Simulation summary

Q: What does r2SCAN+rVV10 give for ordered In₀.₅Ga₀.₅Te in P4/mmm?
A: The N(E) within ~0.2 eV of EF is 0.427 states/eV per atom and the mean Fermi speed is 8.301 10⁵ m/s.

Q: What does DFT (r2SCAN) give for CaY₂Pd₂ in P4/mbm (remark: metallic, and in good metals electrons carry most of the heat)?
A: The K/G is 4.28, the longitudinal sound velocity is 3.87 km/s, the transverse wave speed cT is 1.63 km/s, the Debye-averaged speed of sound is 1.85 km/s, the Debye characteristic temperature is 190 K and the minimum lattice thermal conductivity is 0.47 W/(m K).

Task: estimate the DFT (r2SCAN) result for ScMgPt2 in Fm-3m.
Answer: NN Mg–Pt separation 2.79 angstrom and NN Sc–Pt separation 2.79 angstrom

Q: What does r2SCAN shifted to the HSE06 gap give for MgNbRuAl in F4̄3m?
A: The direct contribution to the absorption coefficient at 589 nm is 81 per μm and the theoretical maximum power conversion efficiency of a 0.5 μm thick solar cell from direct absorption is 11.4 %.

Q: What does DFT-PBEsol give for CsOsBr₆ in R3̄m (at a pressure of 1 GPa)?
A: The mean atomic volume is 32.8 Å³/atom.

Q: What does DFT (r2SCAN) give for BaAuPuS3 in Cmcm?
A: The c-axis hole effective mass is 0.63 mₑ, the a-axis hole effective mass is 1.4 mₑ and the hole effective mass along [010] is 5.9 mₑ.

Task: estimate the DFT (r2SCAN) result for Sc3SiTe2 in C2/m.
Answer: width of the hyperbolic frequency range 0.04 eV and mean imaginary dielectric constant ε₂ due to interband transitions at wavelengths of 800 to 2500 nm 5.3

Q: What does DFT (r2SCAN) give for LaYPd₅Si₂ in P4/mmm?
A: The elastic constant C11 is 171 GPa, the elastic constant C12 is 99.9 GPa, the elastic constant C13 is 106 GPa, the elastic constant C33 is 189 GPa, the elastic constant C44 is 57.6 GPa and the elastic constant C66 is 44.7 GPa.

Q: What does DFT (r2SCAN) give for RbEu(SO₄)₂ in C2/c (temperature: 300 K)?
A: The κL ∥ a (within one 100 nm grain) is 0.53 W/(m K), the lattice contribution to the thermal conductivity along b within one grain of size 100 nm is 1.4 W/(m K) and the intragrain lattice thermal conductivity along c for a grain size of 100 nm is 1.2 W/(m K).

Task: estimate the HSE06+D3(BJ) result for titanium ditelluride (TiTe₂) in R3̄m.
Answer: calculated band-gap energy 0.00 eV
Experiment gives TiTe2 (P-3m1) a band gap of 0 eV (metallic, no gap).

Q: What does DFT (r2SCAN) give for Na3HgF6 in R3?
A: The Bader partial charge averaged over Na sites is 0.91 e, the Bader partial charge averaged over Hg sites is 1.54 e and the Bader partial charge averaged over F sites is -0.71 e.

Task: estimate the r2SCAN with HSE06 band edges result for a lanthanum vacancy in La₂YRhO₆ in P2₁/c (at the allowed chemical potentials that minimize its formation energy) (remark: further charges may be stable).
Answer: defect formation energy at mid-gap -0.34 eV

Task: estimate the r2SCAN+rVV10 result for NaCl-type NaI(100) on top of antifluorite Na₂Te(111).
Answer: interfacial work of separation 0.272 J/m², minimum distance across the interface d_min 3.08 angstrom and interfacial dipole shift 0.646 eV

Q: What does DFT (r2SCAN) give for DyRu₄B₄ in I4₁/acd?
A: The elastic constant C11 is 433 GPa, the elastic constant C12 is 160 GPa, the elastic constant C13 is 181 GPa, the elastic constant C33 is 420 GPa, the elastic constant C44 is 117 GPa and the elastic constant C66 is 94.7 GPa.

Q: What does r2SCAN+U, with HSE06's ε∞ give for Na10Cu5Ti4GeO20 in C2/m?
A: The frequency of the highest optical mode at the Γ point (LO–TO splitting included) is 683 cm^-1 and the static birefringence is 4.54.

Q: What does DFT (r2SCAN) give for Nb₂RuZn₃ in P6₃/mmc?
A: The formation energy from the elements is -0.17 eV/atom.